derived from a Pourbaix diagram (r2SCAN+rVV10, with tabulated energies of ions and oxides) run on Mo₃Se₃S in R3̄ finished: maximum aqueous decomposition free energy per molybdenum atom between −0.2 and 0.2 V at pH 0 = 0.69 eV